Task: estimate the PBEsol+DMFT result for a neutral vacancy on the silver sublattice in Ca2RhAgN in P4/mmm, No. 123 (calculated in a cell of 30 atoms).
Answer: largest persistent d-electron local moment in the paramagnet 0.070 μ_B and max. instantaneous d moment 1.161 μ_B

Task: estimate the r²SCAN+rVV10 result for Mn2Pt5Ge in Pbam, No. 55.
Answer: total magnetic moment per atom 0.00 μB/atom

Q: What does r²SCAN+rVV10 give for C16H17NO in P21, No. 4?
A: The K/G is 1.96, the speed of longitudinal sound waves is 4.06 km s⁻¹, the vt is 2.24 km s⁻¹, the average sound speed v_avg is 2.50 km s⁻¹, the Debye temperature θD is 363 K and the theoretical minimum κL is 1.1 W m-1 K-1.

Q: What does r2SCAN give for Dy9Sb5O5 in P4/n, No. 85?
A: The mean atomic volume is 22.4 Å3/atom.
Experimentally, Dy9Sb5O5 (P4/n) has a volume of 22.41 Å³/atom (296 K, diffraction).

Task: estimate the r²SCAN+rVV10 result for bilayer AgBiP2Se6.
Answer: normal stiffness Kn 40.9 GPa/nm, shear stiffness per unit area 18.1 GPa/nm and vertical gap between the layers' outermost atomic centres 3.08 Å

Q: What does PBEsol give for Ti2Ir in I4/mcm, No. 140?
A: The lowest optical-branch frequency at the BZ center (negative for an imaginary mode) is 72.31 cm⁻¹.

Task: estimate the r2SCAN result for La3Pt4As4 in Immm.
Answer: color coordinate L* 71, a* 0.00, CIELAB yellow-blue coordinate b* 3 and CIE 1976 a,b chroma 3

Task: estimate the r2SCAN result for LaY2MgCo in P4/mmm, No. 123.
Answer: La–Co nearest-neighbor distance 2.58 Å, Y–Co nearest-neighbor distance 2.67 Å and Y–Mg nearest-neighbor distance 3.72 Å

Task: estimate the PBEsol result for MgCd3Hg2Se2Te4 in P1 (remark: doubtful: it relaxed to a cell whose proportions differ from the given one's by over 8%).
Answer: longitudinal acoustic velocity (polycrystalline average) 3.163 km s⁻¹, shear sound speed (polycrystalline) 1.503 km s⁻¹ and ΘD (elastic) 158.7 K

Q: What does r2SCAN give for UFeSi in Pnma, No. 62 (spin-restricted)?
A: The ρ is 11.86 g/cm3, the cohesive energy is 5.19 eV/atom and the N(EF) is 1.515 per eV per atom.

Task: estimate the evGW0@r²SCAN result for Sr3GeO in Pnma, No. 62 (uniaxial [010] strain of +1.2%) (remark: doubtful: the k-mesh, or the interpolation on it, may be too coarse).
Answer: calculated E_gap 0.78 eV

Q: What does PBEsol+D3 give for BiNS2F6 in Cmmm, No. 65 (under +1.5% shear between [100] and [010]) (remark: doubtful)?
A: The electron band mass is 1.32 m_e.

Q: What does HSE06 give for lanthanum replacing thorium in K2BaThS4 in P2/m, No. 10 (1 out of 4) (remark: doubtful: it includes the strain energy of another functional's geometry)?
A: The ΔE_sub is 2.15 eV.

Task: estimate the r²SCAN with HSE06 band edges result for zirconium replacing lanthanum in La3Mo4O16F in P-1, No. 2 (Wyckoff site 2i, x = 0.22, y = 0.72, z = 0.38) (remark: further charges may be stable).
Answer: zero-phonon energy for hole capture at a centre of charge 0 3.79 eV, relaxation energy for hole capture in charge state 0 1.21 eV, ⟨ħω⟩ (h⁺ capture, initial q = 0) 75 meV, lower limit of the Huang-Rhys parameter for hole capture at q = 0 16.2, classical activation energy for non-radiative capture of a hole by the defect with charge 0 1.38 eV and free-to-bound emission peak (radiative hole capture, initial q = 0) 2.58 eV

Task: estimate the r2SCAN result for a vacancy–beryllium defect pair (V_B–Be_B) in zinc-blende BAs (remark: at or just beyond a band edge in HSE06).
Answer: donor level (+1/0) above Ev -0.13 eV

Q: What does r²SCAN with HSE06 band edges give for nitrogen replacing oxygen in RbYO2 in R-3m, No. 166?
A: The donor level (+1/0) above Ev is 1.42 eV and the donor level (+1/0) below Ec is 3.74 eV.

Q: What does r²SCAN+rVV10 give for Sb3TeS6 in P21/m, No. 11?
A: The ρ is 4.29 g/cm3.

Q: What does r²SCAN with HSE06 band edges give for a bismuth-on-tantalum antisite defect in Aurivillius-phase SrBi2Ta2O9 in Cmc21, No. 36 (Δμ at the growth limit of lowest defect ΔHf)?
A: The defect formation energy E^f for a mid-gap Fermi level is 1.12 eV.

Task: estimate the r2SCAN result for CaCo2B6 in Immm.
Answer: ħω_p 1.78 eV, rms band velocity at the Fermi level 2.42 ×10⁵ m/s, ρ·λ 42.2 ×10⁻¹⁶ Ω m², lowest plasma frequency ωp 1.42 eV, highest plasma frequency ωp in any direction 2.09 eV and product of resistivity and electron mean free path along the most favourable axis 35.0 ×10⁻¹⁶ Ω m²

Q: What does r2SCAN give for Y2In in P63/mmc?
A: The one-dimensional rms displacement of Y atoms at 298 K is 0.106 Å and the one-dimensional rms displacement of In atoms at 298 K is 0.101 Å.

Q: What does r²SCAN with spin–orbit coupling give for p-type conduction in SbO2 in Pnna, No. 52?
A: The Seebeck coefficient at 900 K and a carrier concentration of 1e+18 cm⁻³ is 798 μV K⁻¹, the Seebeck coefficient at 900 K and a carrier concentration of 1e+19 cm⁻³ is 600 μV K⁻¹, the Seebeck coefficient at 900 K and a carrier concentration of 1e+20 cm⁻³ is 401 μV K⁻¹ and the Seebeck coefficient at 900 K and a carrier concentration of 1e+21 cm⁻³ is 203 μV K⁻¹.

Q: What does r²SCAN+rVV10 shifted to the HSE06 gap give for NaAgCeCl6 in P-31c, No. 163?
A: The refractive index in the long-wavelength limit is 1.95, the electronic dielectric constant is 3.80, the refractive index n (λ = 589 nm) is 2.37, the optical anisotropy Δn in the long-wavelength limit is 0.120, the optical birefringence at 589 nm is 0.482 and the absorption threshold for vertical transitions at α = 1 μm⁻¹ is 2.24 eV.

Q: What does r2SCAN give for LiYPdGe in F-43m, No. 216?
A: The E_above_hull is 55 meV per atom, the cohesive energy is 4.19 eV/atom and the ρ is 6.66 g/cm3.

Task: estimate the r²SCAN+rVV10 with HSE06 band edges result for In on Cd's site in Cd4Te3S in Pmn21 (site 2a at 0 0.83 0.46, in the growth that favours it most).
Answer: E_form at the VBM (q = +1) -0.93 eV, E_form at the VBM (q = 0) 0.69 eV and E_form at the VBM (q = -1) 2.53 eV

Q: What does r²SCAN+rVV10 give for Janus SnSeS in P3m1?
A: The Vzz at the Sn nucleus is 0.71 ×10²¹ V/m², the (Vxx − Vyy)/Vzz at the Sn site is 0.00, the Vzz at the Se nucleus is -5.40 ×10²¹ V/m², the (Vxx − Vyy)/Vzz at the Se site is 0.00, the Vzz at the S nucleus is -5.89 ×10²¹ V/m² and the (Vxx − Vyy)/Vzz at the S site is 0.00.

Task: estimate the r²SCAN+rVV10 with HSE06 band edges result for F-43m AlP(110) on Cmc21 Ag2GeS3(100).
Answer: ΔEv (film relative to the substrate) 0.04 eV and ΔEc (film relative to the substrate) 0.68 eV

Task: estimate the r²SCAN+D3(BJ) result for Sr2H4SeS3 in Cm (-3% uniaxial strain along [001]) (remark: without LO-TO splitting).
Answer: maximum zone-center phonon frequency (no LO-TO splitting) 2686 cm⁻¹

Q: What does r2SCAN give for LaNdCu2O2Te2 in P4mm (remark: 4f levels left out)?
A: The calculated minimum direct band gap is 1.67 eV, the calculated band gap with SOC is 1.41 eV and the calculated min. direct gap (incl. SOC) is 1.48 eV.

Task: estimate the rVV10 result for Mg3Zr2 in R-3m.
Answer: mean atomic volume 23.3 Å3/atom

Task: estimate the PET-OMAD-S+D3(BJ) (machine-learned potential) result for Al5PAs4 in R3m, No. 160.
Answer: ΔEf -0.38 eV/atom

Task: estimate the vdW-DF-cx result for TiV2Cu in F-43m.
Answer: mean atomic volume 13.4 Å3/atom

Q: What does r²SCAN+rVV10 give for TlBrF2 in C2/m?
A: The electron band mass is 0.39 m_e.